Calculated properties

Calculations on β-SnSe (biaxially strained by -3% in the (001) plane) with r²SCAN+rVV10 yield a V/N of 25.4 Å^3/atom. In experiments on unstrained SnSe (Fm-3m), the volume is 27.27 Å³/atom (diffraction).
With r²SCAN+rVV10, we obtain for CaCoB (P4/nmm, #129) a V/N of 16.9 Å^3/atom.
Calculations on TaVGe (Imma) with DFT (r2SCAN) yield a V/N of 15.0 Å^3/atom.
Calculations on ZrS2 (P63mc, #186) (biaxially strained by +0.5% in the (0001) plane) with r²SCAN+D3(BJ) yield a V/N of 23.1 Å^3/atom.
Calculations on K2ScHCl6 (C2/m, #12) with r²SCAN+rVV10 yield a V/N of 24.8 Å^3/atom.
With DFT (r2SCAN), we obtain for Sr4Mg3Pd2 (C2/m, #12) a V/N of 31.5 Å^3/atom.
Calculations on Al5N2AsSb2 (R3m, #160) with hybrid DFT (HSE06) (remark: doubtful: it relaxed to a cell whose proportions differ from the given one's by over 8%) yield a V/N of 19.4 Å^3/atom.
With DFT (r2SCAN), we obtain for HfTaSe4 (P3m1, #156) a V/N of 25.2 Å^3/atom.
Calculations on Ba2InO3I (P4/nmm, #129) with DFT (r2SCAN) yield a V/N of 22.5 Å^3/atom.
Calculations on Mg3ZnZr4Rh4 (I4mm, #107) with MACE-MPA-0 (machine-learned potential) yield a V/N of 17.8 Å^3/atom.
With r²SCAN+rVV10, we obtain for HfSb2S5 (R-3m, #166) a V/N of 23.7 Å^3/atom.
Calculations on Li4Pr3Ge4 (Immm, #71) with DFT (r2SCAN) yield a V/N of 20.7 Å^3/atom. Experiment gives it a volume of 20.36 Å³/atom (200 K, diffraction).
With DFT (r2SCAN), we obtain for Rb8ThMo6O24 (C2/c, #15) a V/N of 18.2 Å^3/atom. As measured, Rb8ThMo6O24 (C2/c) has a volume of 18.09 Å³/atom (293 K, diffraction).
With DFT-PBEsol, we obtain for LiCuIn2Te4 (I-4, #82) a V/N of 30.8 Å^3/atom.
With DFT (r2SCAN), we obtain for Pd13Ga2 (P-1, #2) a V/N of 14.8 Å^3/atom.
Calculations on Bi5Ti2O12 (C2/m, #12) with DFT (r2SCAN) yield a V/N of 14.1 Å^3/atom.
Calculations on Sn3Pb3Si4Ge2 (Cm, #8) with HISS yield a V/N of 28.0 Å^3/atom.
Calculations on ZnCu2SiS4 (Pmn21, #31) with SevenNet-l3i5 (machine-learned potential) yield a V/N of 18.3 Å^3/atom. In the lab, it shows a volume of 18.26 Å³/atom (296 K, diffraction).
With DFT (r2SCAN), we obtain for BaZnS2 (P3121) a V/N of 27.1 Å^3/atom.
Calculations on Cd4Te2SeS (I-42m, #121) with DFT (r2SCAN) yield a V/N of 30.9 Å^3/atom.
Calculations on PtPdNi2Si2 (P3m1, #156) with N12 (remark: doubtful: it relaxed to a cell whose proportions differ from the given one's by over 8%) yield a V/N of 12.7 Å^3/atom.
Calculations on Cs2LiCaBr5 (Cmc21, #36) with r²SCAN+rVV10 yield a V/N of 35.6 Å^3/atom.
Calculations on ZrCo6As4 (P-6m2) with DFT (r2SCAN) yield a V/N of 13.0 Å^3/atom.
With DFT (r2SCAN), we obtain for Al4GeC2 (P63/mmc, #194) a V/N of 14.3 Å^3/atom.